According to HSE06, K3WBr2Cl6 [C2/m] has a sizes of the largest moments within atomic spheres (W) of 0.61 μB.

At the HSE06 level, NaSrZn2F8 [I-4] shows a sizes of the largest moments within atomic spheres (Zn) of 0.15 μB and a sizes of the largest moments within atomic spheres (F) of 0.12 μB.

At the HSE06 level, rhombohedral KSeF6 [R-3m, No. 166] shows a sizes of the largest moments within atomic spheres (Se) of 0.16 μB and a sizes of the largest moments within atomic spheres (F) of 0.13 μB.

At the HSE06 level, CsSrTiBr6 [P1] shows a sizes of the largest moments within atomic spheres (Ti) of 0.87 μB.

At the HSE06 level, monoclinic Ba2PtRhO6 [C2/m, No. 12] shows a sizes of the largest moments within atomic spheres (Rh) of 0.87 μB and a sizes of the largest moments within atomic spheres (O) of 0.13 μB.

At the HSE06 level, ilmenite-type MnGeO3 [R-3] shows a sizes of the largest moments within atomic spheres (Mn) of 4.17 μB. When it is measured, the ordered moment is 4.6 μB (for Mn, 4.2 K, time-of-flight neutron powder diffraction).

According to HSE06, orthorhombic FePaF6 [Immm, No. 71] has a sizes of the largest moments within atomic spheres (Fe) of 3.50 μB and a sizes of the largest moments within atomic spheres (Pa) of 0.80 μB.

According to HSE06, monoclinic Y2W2O7 [C2/m, No. 12] has a sizes of the largest moments within atomic spheres (W) of 1.38 μB.

According to HSE06, Cu3Pt3S8 [R-3m] has a sizes of the largest moments within atomic spheres (Cu) of 0.34 μB.

According to HSE06, Na5LiNi2(CO3)2(PO4)2 [Pm] has a sizes of the largest moments within atomic spheres (Ni) of 1.72 μB.

According to HSE06, orthorhombic Ag2VCl5 [Imm2, No. 44] has a sizes of the largest moments within atomic spheres (V) of 1.72 μB.

At the HSE06 level, cubic Fr3CrF6 [Fm-3m, No. 225] shows a sizes of the largest moments within atomic spheres (Cr) of 2.44 μB.

At the HSE06 level, monoclinic Rb5IrO6 [C2/m, No. 12] shows a sizes of the largest moments within atomic spheres (Ir) of 0.81 μB and a sizes of the largest moments within atomic spheres (O) of 0.26 μB.

At the HSE06 level, rhombohedral KCeO2 [R-3m, No. 166] shows a sizes of the largest moments within atomic spheres (Ce) of 0.93 μB.

According to HSE06, monoclinic FeCr2O8(NO2) [C2/m, No. 12] has a sizes of the largest moments within atomic spheres (Fe) of 4.04 μB.

At the HSE06 level, triclinic Mg2HfVO6 [P1, No. 1] shows a sizes of the largest moments within atomic spheres (V) of 0.76 μB.

At the HSE06 level, triclinic AgMnPO4 [P-1, No. 2] shows a sizes of the largest moments within atomic spheres (Mn) of 4.20 μB.

At the HSE06 level, CoPO4 [I-4] shows a sizes of the largest moments within atomic spheres (Co) of 2.99 μB and a sizes of the largest moments within atomic spheres (O) of 0.12 μB. Experimentally, CoPO4 (Pnma) has an ordered moment of 3.1 μB (for Co, neutron powder diffraction).

According to HSE06, tetragonal CeMn2UO8 [I-4, No. 82] has a sizes of the largest moments within atomic spheres (Mn) of 3.24 μB and a sizes of the largest moments within atomic spheres (U) of 0.17 μB.

At the HSE06 level, triclinic Li3Co(BO3)2 [P-1, No. 2] shows a sizes of the largest moments within atomic spheres (Co) of 2.93 μB and a sizes of the largest moments within atomic spheres (O) of 0.14 μB.

At the HSE06 level, monoclinic AgMg3Cl8 [C2/m, No. 12] shows a sizes of the largest moments within atomic spheres (Ag) of 0.42 μB and a sizes of the largest moments within atomic spheres (Cl) of 0.12 μB.

According to HSE06, trigonal CoPdIrO6 [P-31c, No. 163] has a sizes of the largest moments within atomic spheres (Co) of 2.56 μB, a sizes of the largest moments within atomic spheres (Ir) of 1.11 μB and a sizes of the largest moments within atomic spheres (O) of 0.18 μB.

According to HSE06, BiCoOsO6 [P312] has a sizes of the largest moments within atomic spheres (Os) of 1.03 μB.

At the HSE06 level, tetragonal RaAc2Mn2O7 [I4/mmm, No. 139] shows a sizes of the largest moments within atomic spheres (Mn) of 3.57 μB.

According to HSE06, trigonal RbPbMn2Cl8 [P-3, No. 147] has a sizes of the largest moments within atomic spheres (Mn) of 4.21 μB and a sizes of the largest moments within atomic spheres (Pb) of 0.14 μB.

At the HSE06 level, rhombohedral Mn2(SO4)3 [R-3, No. 148] shows a sizes of the largest moments within atomic spheres (Mn) of 4.27 μB.

At the HSE06 level, cubic YNi4Au3O12 [Im-3, No. 204] shows a sizes of the largest moments within atomic spheres (Ni) of 1.22 μB.

According to HSE06, trigonal KNiFeF6 [P312, No. 149] has a sizes of the largest moments within atomic spheres (Fe) of 4.13 μB and a sizes of the largest moments within atomic spheres (Ni) of 1.76 μB.

According to HSE06, monoclinic NaLiVBr6 [C2, No. 5] has a sizes of the largest moments within atomic spheres (V) of 1.06 μB.

According to HSE06, TlCuRhCl6 [C2] has a sizes of the largest moments within atomic spheres (Cu) of 0.69 μB.

At the HSE06 level, tetragonal CeAc4N5 [I4, No. 79] shows a sizes of the largest moments within atomic spheres (Ce) of 0.88 μB.

According to HSE06, rhombohedral Li2NiCr3O8 [R-3m, No. 166] has a sizes of the largest moments within atomic spheres (Cr) of 1.81 μB and a sizes of the largest moments within atomic spheres (Ni) of 1.59 μB.